{"compound": "In2AlN3", "space_group": "Cmc21", "system": "N vacancy, site 8b at 0.15 0.18 0.6", "method": "DD-RSH-CAM", "triple donor level (3+/2+) above E_v [eV]": 0.64, "triple donor level (3+/2+) below E_c [eV]": 1.68, "double donor level (2+/+) above E_v [eV]": 0.70, "double donor level (2+/+) below E_c [eV]": 1.62, "donor level (+/0) above E_v [eV]": 2.30, "donor level (+/0) below E_c [eV]": 0.02}
{"compound": "Zn4SeS3", "space_group": "R3m, #160", "system": "Se_{Zn}, crystallographic site 3a located at 0, 0, 0.5", "method": "r2SCAN with HSE06 band edges", "remark": "further charges may be stable", "emission FWHM at 300 K for hole capture in charge state -1 [eV]": 0.54}
{"compound": "Ca3LaPt4", "space_group": "P4/mmm, #123", "method": "r2SCAN", "unscreened free-carrier plasma energy ħω_p [eV]": 4.74, "minimum unscreened ħω_p over polarizations [eV]": 4.50, "lowest plasmon energy [eV]": 10.73, "quasi-static Q_LSPR (−ε_1/ε_2) at 633 nm": 0.53, "solar absorptance at zero transmittance [%]": 40, "daylight transmittance of a 10 nm film [%]": 30}
{"compound": "Ba3YScS6", "space_group": "R-3c, #167", "system": "at T = 300 K", "method": "r2SCAN+rVV10", "lattice thermal conductivity along the a axis [W/m·K]": 1.9, "lattice thermal conductivity along [010] [W/m·K]": 1.9, "lattice thermal conductivity along the c axis [W/m·K]": 3.1}
{"compound": "Al3AsSb2", "space_group": "Imm2, #44", "system": "at 4.5 GPa", "method": "r2SCAN", "unit-cell parameter a [angstrom]": 4.165, "unit-cell edge length b [angstrom]": 12.49, "cell length c [angstrom]": 5.878, "mass per unit volume [g/cm^3]": 4.337, "average nearest-neighbor distance ⟨d_NN⟩ [angstrom]": 2.485, "distance from arsenic to the closest atom in its first coordination shell [angstrom]": 2.418}
{"compound": "Fe-B-Ta glass (24 at.% B and 20 at.% Ta, balance Fe)", "method": "r2SCAN", "remark": "a learned potential made the glass", "harmonic phonon specific heat at 100 K [J g⁻¹ K⁻¹]": 0.163, "harmonic phonon specific heat at 150 K [J g⁻¹ K⁻¹]": 0.225, "harmonic phonon specific heat at 200 K [J g⁻¹ K⁻¹]": 0.263, "harmonic phonon specific heat at 250 K [J g⁻¹ K⁻¹]": 0.288, "harmonic phonon specific heat at 300 K [J g⁻¹ K⁻¹]": 0.304, "harmonic phonon specific heat at 400 K [J g⁻¹ K⁻¹]": 0.324}
{"compound": "B4P3N", "space_group": "Imm2", "system": "+3% biaxial strain in the (010) plane", "method": "rVV10", "minimum optical phonon frequency ω_min at the Γ point (imaginary modes negative) [cm^-1]": 95.65}
{"compound": "CaY2ZrN4", "space_group": "P2/m, #10", "method": "r2SCAN", "average partial charge on calcium by Bader partitioning [e]": 1.42, "average partial charge on yttrium by Bader partitioning [e]": 1.95, "average partial charge on zirconium by Bader partitioning [e]": 2.28, "average partial charge on nitrogen by Bader partitioning [e]": -1.90}
{"compound": "Sr3Ir2C", "space_group": "C2/c, #15", "method": "r2SCAN", "plasma frequency [eV]": 3.21, "square root of the mean-square Fermi velocity [×10⁵ m/s]": 4.47, "ρ_0 × λ [×10⁻¹⁶ Ω m²]": 23.1, "minimum plasma frequency [eV]": 1.47, "maximum plasma frequency [eV]": 5.09, "electrical resistivity times electron mean free path (ρ·λ) for transport along the best axis [×10⁻¹⁶ Ω m²]": 9.68}
{"compound": "Pca21 HfO2(100) on Fm-3m Ni(100)", "method": "r2SCAN+rVV10", "remark": "this method missed its lab check", "ion-clamped dielectric constant of the film perpendicular to its plane": 4.63}
{"compound": "LiPaCl6", "space_group": "C2/m, #12", "method": "r2SCAN+rVV10", "m*_DOS (electrons) [m0]": 37, "CB effective density of states at 300 K [per cm³]": 5.7e+21, "ΔE to next CB [eV]": 0.17, "m_h* [m0]": 3.0, "in-plane hole mass [m0]": 2.3, "effective hole mass for density of states calculations [m0]": 4.9}
{"compound": "KNa2Au3SbP", "space_group": "R3m, #160", "system": "under biaxial strain of -0.8% in the (0001) plane", "method": "PBEsol", "minimum optical phonon frequency ω_min at the Γ point (imaginary modes negative) [cm^-1]": 41.71}
{"compound": "Ir2Zn3Al8", "space_group": "Cmmm, #65", "method": "r2SCAN", "mean atomic volume [Å^3/atom]": 16.5}
{"compound": "ScCoSi", "space_group": "Pnma", "method": "r2SCAN", "max. phonon frequency [cm^-1]": 427, "average phonon frequency [cm^-1]": 251, "Θ_D from the first moment of the phonon DOS [K]": 481, "largest phonon DOS gap [cm^-1]": 29, "zero-point energy [meV/atom]": 46.6, "constant-volume specific heat capacity at 298 K [J g⁻¹ K⁻¹]": 0.498}
{"compound": "Cu6CoGeS8", "space_group": "F-43m, #216", "method": "r2SCAN", "bulk modulus [GPa]": 86}
{"compound": "InGeAsO6", "space_group": "P42nm, #102", "method": "G0W0 from r2SCAN", "calculated electronic energy gap E_g in the G0W0 approximation [eV]": 2.93}
{"compound": "KPuF6", "space_group": "P-31c, #163", "method": "r2SCAN+U", "abs(m_spin) on Pu (SOC) [Bohr magnetons]": 2.51, "total spin moment (SOC included) [μB per formula unit]": 2.85}
{"compound": "Mg2Pd3Cu", "space_group": "P-3m1", "system": "(10-10) surface, ending in half a plane of PdCu over MgPd", "method": "r2SCAN", "E_surf [J m-2]": 1.51}
{"compound": "HfZnIn2", "space_group": "P4/mmm, #123", "method": "r2SCAN", "Hf-5d N(E_F) per eV per Hf atom": 0.57, "Zn-3d N(E_F) per eV per Zn atom": 0.008, "In-5s N(E_F) per eV per In atom": 0.031, "In-5p N(E_F) per eV per In atom": 0.15}
{"compound": "Pd3Mo on amorphous HfO2", "method": "r2SCAN with HSE06 band edges", "remark": "a learned potential made the glass; doubtful", "hole barrier height [eV]": 3.331}
{"compound": "MgSn2Te4", "space_group": "C2/m", "method": "r2SCAN+rVV10", "principal EFG component V_zz at the Mg site [×10²¹ V/m²]": 0.39, "η_Q(Mg)": 0.81, "abs(C_Q) for Mg [MHz]": 1.89, "frequency of the uppermost Mg NQR line [MHz]": 0.515, "principal EFG component V_zz at the Sn site [×10²¹ V/m²]": -14.0, "η_Q(Sn)": 0.00}
{"compound": "Mo2RhIr", "space_group": "Pmm2, #25", "method": "r2SCAN", "formation energy [eV/atom]": -0.27}
{"compound": "TaY on amorphous ZrO2", "method": "r2SCAN", "remark": "a learned potential made the glass", "work function of the separated electrode [eV]": 3.06, "unrelaxed work of separation [J m-2]": 4.17}
{"compound": "RuRh3In4", "space_group": "P4/mmm", "method": "r2SCAN", "shear modulus G [GPa]": 76.7, "Young's modulus [GPa]": 201, "Poisson ratio (ν)": 0.31, "mass per unit volume [g/cm^3]": 11, "bulk modulus B [GPa]": 174, "A_U": 0.28}
{"compound": "Pd", "space_group": "Fm-3m", "system": "+1.6% uniaxial strain along [111]", "method": "r2SCAN", "in-plane ρ_0 × λ (⊥ c) [10⁻¹⁶ Ω m²]": 4.201, "c-axis resistivity–mean free path product [10⁻¹⁶ Ω m²]": 5.127, "energy relative to the unstrained structure [meV/atom]": 1.836, "uniaxial stress (+ tensile, − compressive) [GPa]": 2.590}
{"compound": "MgSe2O5", "space_group": "Pbcn, #60", "system": "S_{O}, 4c site (0, 0.43, 0.25), most favorable growth conditions for this defect", "method": "r2SCAN with HSE06 band edges", "remark": "further charges may be stable", "E_form at the VBM (q = 0) [eV]": 4.06}
{"compound": "BiI3", "space_group": "P-31m, #162", "method": "r2SCAN+rVV10 shifted to the HSE06 gap", "threshold energy for direct absorption of 1 per micrometer [eV]": 2.97, "calculated onset energy in excess of the band gap E_g [eV]": 0.08, "threshold energy for direct absorption of 10 per micrometer [eV]": 3.10, "coefficient of direct absorption for 589 nm light [per μm]": 0.00, "ideal solar conversion efficiency of a 0.5 micron thick PV cell without phonon-assisted absorption [%]": 5.2}
{"compound": "In2Te5", "space_group": "P1", "system": "Mn substituting for In (site 2 of 2), 1 in 8", "method": "r2SCAN+D3(BJ)", "total spin moment m_s of the cell [Bohr magnetons]": 4, "highest spin magnetic moment among all atomic sites [Bohr magnetons]": 4.202}
{"compound": "Nb4Pt", "space_group": "R-3m, #166", "method": "WC", "calculated band-gap energy [eV]": 0.00}
{"compound": "Co4CdIn3", "space_group": "P4/mmm, #123", "method": "PBEsol", "formation energy [eV/atom]": 0.16}
{"compound": "C3H4I2O2", "space_group": "P21/c, #14", "system": "at 0.5 GPa", "method": "r2SCAN+D3(BJ)-ATM", "mean atomic volume [Å^3/atom]": 15.7, "measured": "C3H4I2O2 (P21/c) at ambient pressure: volume = 16.35 Å³/atom (130 K, diffraction)"}
{"compound": "wurtzite ZnO", "space_group": "P63mc, #186", "system": "under biaxial strain of +1.2% in the (10-10) plane", "method": "rigid-ion Morse (force field)", "minimum optical phonon frequency ω_min at the Γ point (imaginary modes negative) [cm^-1]": 106.3}